Mg6Ge2C3 [C2/m, no. 12], temperature: 300
functional: r²SCAN
lattice thermal conductivity along c at 300 K by the Boltzmann equation in r2SCAN: 2.94 W/(m K)

Ga2GeO5 [P-1, no. 2], temperature: 300
functional: r²SCAN
lattice thermal conductivity along c at 300 K by the Boltzmann equation in r2SCAN: 10.48 W/(m K)

Ag2ZnSiS4 [I-4, no. 82], temperature: 300
functional: r²SCAN
lattice thermal conductivity along c at 300 K by the Boltzmann equation in r2SCAN: 0.60 W/(m K)

ZnIn2GeN4 [Pmn21], temperature: 300
functional: r²SCAN
lattice thermal conductivity along c at 300 K by the Boltzmann equation in r2SCAN: 36.38 W/(m K)

Sc3InS6 [C2/c], temperature: 300
functional: r²SCAN
lattice thermal conductivity along c at 300 K by the Boltzmann equation in r2SCAN: 2.47 W/(m K)

MgGaAlO4 [P4_122, no. 91], temperature: 300
functional: r²SCAN
lattice thermal conductivity along c at 300 K by the Boltzmann equation in r2SCAN: 41.08 W/(m K)

HgMoO4 [P2/c, no. 13], temperature: 300
functional: r²SCAN
lattice thermal conductivity along c at 300 K by the Boltzmann equation in r2SCAN: 2.84 W/(m K)

LiMgB3C3 [P6322], temperature: 300
functional: r²SCAN
lattice thermal conductivity along c at 300 K by the Boltzmann equation in r2SCAN: 11.29 W/(m K)
rise in the lattice thermal conductivity in r2SCAN at 300 K with one isotope of each element: 12.1 %

GaAsO4 [Cmmm, no. 65], temperature: 300, grain: 20
functional: r²SCAN
lattice thermal conductivity along c at 300 K by the Boltzmann equation in r2SCAN: 41.03 W/(m K)

Lu2O3 [Ia-3, no. 206], temperature: 300
functional: r²SCAN
lattice thermal conductivity along c at 300 K by the Boltzmann equation in r2SCAN: 13.79 W/(m K)
experiment: thermal conductivity = 12.5 W/(m K) (295 K)

SmHfF7 [P2_1, no. 4], temperature: 300
functional: r2SCAN+rVV10
lattice thermal conductivity along c at 300 K by the Boltzmann equation in r2SCAN: 1.05 W/(m K)

Pd3Pt5Se8 [Pm, no. 6], temperature: 300, grain: 50
functional: r²SCAN
lattice thermal conductivity along c at 300 K by the Boltzmann equation in r2SCAN: 11.93 W/(m K)
share of the lattice thermal conductivity in r2SCAN at 300 K that is left in grains of 50 nm: 30 %